First-principles data

At the r2SCAN meta-GGA level, InAl3N4 (space group Cm) shows a gap slope with pressure of 27.3 meV/GPa, a calculated gap slope with log volume of -5.16 eV, a calculated least direct gap slope with log volume of -5.16 eV and a hydrostatic bulk modulus of 189 GPa.

At the PET-OMat-S (machine-learned potential) level, NbAg₃Zn₂ (space group P4/mmm) shows an elastic constant C44 of 54.70 GPa, a Poisson's ratio (Hill average) of 0.362, a longitudinal speed of sound in a polycrystal of 4.020 km/s, a transverse speed of sound in a polycrystal of 1.870 km/s and an elastic Debye temperature of 245.4 K.

At the r2SCAN meta-GGA level, BaAl2Sn2 (space group Pnma) shows a field gradient Vzz (Ba) of 2.13 ×10²¹ V/m², a field gradient's asymmetry (Ba) of 0.85, a quadrupole coupling size (Ba) of 12.2 MHz and a highest NQR line (Ba) of 6.77 MHz.

At the r2SCAN meta-GGA level, Mg₃Rh₄Ge (space group I4/mmm) shows an absorption of a small sphere in water (400 to 700 nm) of 19 μm²/μm³ and an absorption of a small sphere in water (700 to 1350 nm) of 7.1 μm²/μm³.

At the PBE0 level, LiCu₃TiS₄ (space group P4̄3m) (r2SCAN-optimized structure) shows a calculated band gap of 3.30 eV. When it is measured, the band gap is 2.23 eV (powder, diffuse reflectance).

At the r2SCAN+U level, the (011) surface plane of Cs₂CrH₄F₁₀ (space group P2₁/c) (outermost layer HF (out of CsH₂F), subsurface HF₂, CsH (out of CsH₂F) and F, from the bulk band edges) shows a surface ionization energy of 8.05 eV.

According to r2SCAN+rVV10, Li₉Mg₃Zn₂ (space group Immm) has a density of 1.71 g/cm³, an energy above competing phases of 35 meV/atom, a cohesive energy of 1.71 eV/atom and a states at Fermi level of 0.33 per eV per atom.

According to r2SCAN meta-GGA, Zn migration by the vacancy mechanism in Ni (space group Fm-3m) (fcc, on Ni's site, paired with a vacancy of Ni) has a migration barrier (in all three dimensions) of 1.28 eV, a top of the highest hop in which the guest moves of 0.75 eV, an activation energy of diffusion of 2.72 eV, a vacancy formation energy of 1.52 eV and a solute-vacancy binding energy (positive if they attract) of 0.08 eV.

At the r2SCAN+rVV10 level, Tl₂TeI₂Cl₄ (space group I4/m) shows a vibrational free energy (50 K) of 15 meV/atom, a vibrational free energy (100 K) of 5 meV/atom, a vibrational free energy (200 K) of -31 meV/atom, a vibrational free energy (298 K) of -78 meV/atom, a vibrational free energy (600 K) of -267 meV/atom and a vibrational free energy (1000 K) of -577 meV/atom.

According to r2SCAN+rVV10, C14H18O2 (space group P-1) has an elastic constant (C44) of 4.4 GPa, an elastic constant (C55) of 8.7 GPa, an elastic constant (C66) of 5.2 GPa, an elastic constant (C14) of 1.5 GPa, an elastic constant (C15) of 1.4 GPa and an elastic constant (C16) of 0.0 GPa.

At the r2SCAN meta-GGA level, EuBe₂P₂ (space group P3̄m1) shows a resistivity times mean free path along worst axis of 145 ×10⁻¹⁶ Ω m² and a spin polarisation of current of 100 %.

At the r2SCAN meta-GGA level, ScIrGe (space group P-62m) shows a states at Fermi level with spin-orbit coupling of 0.29 per eV per atom.

According to mTASK, K₆OS₂ (space group P3̄m1) has a median energy of the optical transitions of 10.60 eV.

At the r2SCAN+rVV10 level, Ga₂Te₅(101) (I4/m)/MgGeAs₂(110) (I4̄2d) shows a work of separation of 0.86 J/m², a shortest distance across of 2.41 Å and an interface dipole of -0.20 eV.

At the HSE06 hybrid DFT level, NaAlS₂ (space group I4̄2d) shows a calculated least direct gap of 4.77 eV.

At the PET-MAD-S 1.6 (machine-learned potential) level, GaBAsSb (space group Pmm2) shows an energy of formation of 0.08 eV/atom.

At the HISS+SOC level, the (11-20) surface of SrAu2AgZn2 (space group P-3m1) (8.9 Å film) shows a calculated band gap of 0.00 eV.

At the r2SCAN meta-GGA level, Ca₂Au₄In₃ (space group Cmce) shows an interband ε2 (0.5 eV) of 120, an interband ε2 (0.75 eV) of 71, an interband ε2 (1 eV) of 52, an interband ε2 (1.25 eV) of 34, an interband ε2 (1.5 eV) of 24 and an interband ε2 (2 eV) of 14.

At the r2SCAN meta-GGA level, Rh₄Pt₄In (space group I4/mmm) shows a unscreened plasma energy of free electrons of 5.20 eV, a least unscreened plasma energy over polarisations of 5.09 eV, a plasmonic quality −ε1/ε2 at 633 nm of 0.71, a sunlight absorbed by an opaque piece of 24 %, a daylight through a 10 nm film of 16 % and a width of hyperbolic range of 0.00 eV.

At the r2SCAN meta-GGA level, Pd₄Au₂Ga (space group P1) shows a states at Fermi level with spin-orbit coupling of 0.34 per eV per atom.

At the r2SCAN+rVV10 level, K₃Y₂InS₆ (space group C2/m) shows a nearest neighbours (In–S) of 2.69 Å, a nearest neighbours (Y–S) of 2.75 Å and a nearest neighbours (K–S) of 3.14 Å.

At the r2SCAN with HSE06 band edges level, interstitial K in scheelite-type KTcO4 (space group I41/a) (remark: further charges may be stable) shows a zero phonon line (hole capture at charge 0) of 3.05 eV, a relaxation energy (hole capture at charge 0) of 0.93 eV, a mean phonon energy (hole capture at charge 0) of 78 meV, a classical barrier to nonradiative capture (hole capture at charge 0) of 1.22 eV, an emission peak if radiative (hole capture at charge 0) of 2.13 eV and an emission width at 300 K (hole capture at charge 0) of 0.66 eV.

According to r2SCAN+rVV10, Tl2ThBr4Cl2 (space group C2/m) has a nearest neighbours (Th–Cl) of 2.65 Å, a nearest neighbours (Th–Br) of 2.84 Å and a nearest neighbours (Tl–Cl) of 3.24 Å.

At the r2SCAN+rVV10 level, Cs₄PuCl₇ (space group C2/m) shows an electron mass (along b) of 3.5 m_e.

At the r2SCAN meta-GGA level, ScTi₂NiCu₂Al₃ (space group Amm2) shows a mean Bader basin volume (Sc) of 10.9 Å³, a mean Bader basin volume (Ti) of 11.5 Å³, a mean Bader basin volume (Ni) of 25.4 Å³, a mean Bader basin volume (Cu) of 23.1 Å³ and a mean Bader basin volume (Al) of 9.9 Å³.

According to r2SCAN meta-GGA, LaTa4O12 (space group Im-3m) has a permittivity at 633 nm (ε1) of 4.4 and a permittivity at 633 nm (ε2) of 0.21.

At the r2SCAN+rVV10 with HSE06 band edges level, the AcH₂(110) (Fm3̄m)/MgGeP₂(001) (I4̄2d) interface (remark: this method failed a lab check: a barrier's change between two metals on one substrate) shows an electron barrier of 0.54 eV and a hole barrier of 1.55 eV.

At the HSE06 hybrid DFT level, Y₂ScAlN₄ (space group Pmmm) shows a density of 5.092 g/cm³, a mean distance to the nearest neighbour of 2.288 Å, a lattice constant a of 3.281 Å, a lattice constant b of 4.643 Å, a lattice constant c of 6.546 Å and a mean distance from the Al site to its 6 nearest neighbours of 2.280 Å.

At the r2SCAN meta-GGA level, RhVO₄ (rhodium vanadate) (space group I4₁md) shows an energy above hull of 24 meV/atom, a cohesive energy of 5.41 eV/atom and a density of 5.96 g/cm³.

According to r2SCAN+U, double perovskite Ca₂CrReO₆ has a magnetisation of 0.10 T and a spin polarisation at Fermi level of -100 %.

According to r2SCAN meta-GGA, Na₂LiHgF₆ (space group P1) has an energy above hull of 64 meV/atom, a cohesive energy of 3.25 eV/atom, a density of 4.68 g/cm³ and a formation energy with spin-orbit coupling of -2.309 eV/atom.

At the r2SCAN meta-GGA level, a neutral Cu-site vacancy in Cu₂CdSnTe₃Se (space group Cm) (Cu-rich) shows a defect formation energy of 0.21 eV.